Compound  Symmetry  Case  Theory  Remark  Result  expt.
Al4NP2As  P-4m2, #115  -  HSE06  -  computed smallest direct gap 1.682 eV  -
NaTlBeF4  P21/m, #11  -  r2SCAN+rVV10  -  nearest neighbours (Be–F) 1.53 Å; nearest neighbours (Na–F) 2.25 Å; nearest neighbours (Tl–F) 2.58 Å  -
ZrNbRe2  P4/mmm  +3.38% shear strain between [100] and [001]  PET-OMAD-S (machine-learned potential)  -  energy relative to the unstrained cell 4.401 meV/atom; shear stress 2.558 GPa  -
NaIn(TeO3)2  Pbca, #61  -  r2SCAN+D3  -  energy of formation -1.49 eV/atom  -
NiRh2Pt  P4/mmm  -  r2SCAN + SOC  -  magnetic hardness parameter 2.57; bound on the energy product 49 kJ/m³; spin magnetisation 0.49 T  -
NaFeCr4S8  Cm, #8  (001)-oriented surface  r²SCAN  may be polar  surface energy 0.41 J/m2  -
zinc-blende ZnSe  F-43m  (110) surface  r2SCAN+rVV10  -  surface semilocal ionisation energy 5.93 eV; surface semilocal electron affinity 4.06 eV  surface ionisation energy 6.82 eV ((110) face), surface electron affinity 4.12 eV ((110) face, photoemission ionisation energy minus band gap)
YPdMgGe2  I-4m2, #119  -  PBEsol+SOC  doubtful: it includes the strain energy of another functional's geometry  energy of formation -0.75 eV/atom  -
Rb2Co3S4  Ibam, #72  -  r²SCAN  -  distance to the next valence band of its spin 0.00 eV  -
LuY15Mo16O48  Cm  (10-1) surface  r2SCAN+U  -  surface energy 1.71 J/m2  -
orthorhombic arsenic pentoxide  -  manganese-for-arsenic substitution, site at 0.12 0.03 0.28, multiplicity 4, Wyckoff letter a  r2SCAN with HSE06 band edges  -  unpaired electrons (charge +2) 0.00; unpaired electrons (charge +1) 1; unpaired electrons (charge 0) 2; unpaired electrons (charge -1) 3  -
double perovskite Ba2CaTeO6  -  -  r²SCAN  -  bulk modulus 118 GPa  -
Hf2Mn3Ni  R-3m  -  r²SCAN  -  mean spins with what they induce (Mn) 2.58 μB  -
perovskite yttrium scandate  -  oxygen self-interstitial  r2SCAN with HSE06 band edges  -  unpaired electrons (charge +1) 1; unpaired electrons (charge 0) 0.00; unpaired electrons (charge -2) 0.00  -
La8Sc3Al4HfO24  P4/m  (120) surface  r²SCAN  -  surface energy 1.41 J/m2  -
CsNa2Au3Sb2  R-3m  -  r²SCAN  -  mean electron mass 0.20 m_e  -
Ca2Ga3Ge  Cm, #8  -  r²SCAN  -  interband ε2 (3 eV) 18; interband ε2 (5 eV) 5.0  -
CuInZrTe3  Cmcm, #63  -  r2SCAN+rVV10  -  bulk modulus 36 GPa  -
monoclinic hafnium oxide  P21/c, #14  tantalum-for-hafnium substitution next to a calcium-for-hafnium substitution  PBE0  -  transition level above valence band (-1/-2) 5.41 eV; transition level above valence band (-2/-3) 6.04 eV  -
Ru2Be2GeSi  P4mm, #99  temperature: 300  Boltzmann equation in PET-MAD, on a structure that the potential relaxed and DFT didn't  -  share of the lattice thermal conductivity that is tunnelling between modes at 300 K by the Boltzmann equation in a learned potential 0.54 %; share of the heat-carrying phonons' scattering that is by four-phonon collisions at 300 K by the Boltzmann equation in a learned potential 4.3 %; free path beyond which half of the heat is carried at 300 K by the Boltzmann equation in a learned potential 25.3 nm; lattice thermal conductivity along a at 300 K by the Boltzmann equation in a learned potential 14.35 W/(m K); lattice thermal conductivity along b at 300 K by the Boltzmann equation in a learned potential 14.35 W/(m K); lattice thermal conductivity along c at 300 K by the Boltzmann equation in a learned potential 13.56 W/(m K)  -
Al2VTe4  R-3m  -  r2SCAN+rVV10  -  shear modulus 18 GPa; Young's modulus 45 GPa  -
indium sulfide  Cm, #8  -  r2SCAN+rVV10  -  nearest neighbours (In–S) 2.49 Å  -
Hf3Zr3FeSe2  P31m, #157  2/2 superlattice  r2SCAN+rVV10  -  energy of formation -0.66 eV/atom  -
Cu2HgSiTe3Se  Cm, #8  p-type transport  HSE06 + SOC  -  highest power factor over relaxation time (300 K) 5.7 ×10¹⁰ W/(m K² s); highest power factor over relaxation time (600 K) 22 ×10¹⁰ W/(m K² s); highest power factor over relaxation time (900 K) 43 ×10¹⁰ W/(m K² s)  -
Ti12ZnSn3  Pmmm  -  r²SCAN  -  states at the Fermi level per eV per atom of its element (Ti 3d) 0.93; states at the Fermi level per eV per atom of its element (Zn 3d) 0.021; states at the Fermi level per eV per atom of its element (Sn 5s) 0.011; states at the Fermi level per eV per atom of its element (Sn 5p) 0.15  -
Gd3FeAlS7  P63, #173  -  r²SCAN  -  highest phonon frequency 492 cm-1; highest longitudinal phonon frequency at gamma 491 cm-1; mean phonon frequency 203 cm-1; Debye temperature of the mean phonon frequency 390 K; widest phonon gap 69 cm-1; zero point energy 37.8 meV/atom  -
SrZnOTe  P63mc, #186  -  r²SCAN  signs depend on the cell's orientation  ions' part of the Pockels coefficient (r33) 1.47 pm/V; ions' part of the Pockels coefficient (r51) 0.81 pm/V; ions' part of the Pockels coefficient (r13) 0.41 pm/V  -
chalcopyrite CuAlS2  I-42d  (211) surface  r2SCAN+rVV10  -  surface energy 0.97 J/m2  -
Na2PbF2I4  I4/mmm, #139  -  r²SCAN  -  hole mass (harmonic mean over directions) 0.784 m_e  -
V7Ge  Pm-3, #200  -  r²SCAN  -  volume 13.3 Å³/atom  -
Mn7CrO8  P42/mmc, #131  -  r2SCAN+U  -  shear modulus 27 GPa; Young's modulus 75 GPa  -
tin triphosphide  Pmm2, #25  -  HSE06  -  energy of formation 0.17 eV/atom  -